DFT results

formula, lab value, theory, spin magnetic moment μ_S on the chromium atom [μB], spin magnetic moment μ_S on the platinum atom [μB]
L12 CrPt3, "ordered moment 2.88 μB (for Cr, polarized neutron diffraction), ordered moment 0.27 μB (Cu3Au (L1_2) type, for Pt, 298 K, antiparallel to Cr moment, neutron diffraction)", GGA-PBEsol, 2.62, 0.03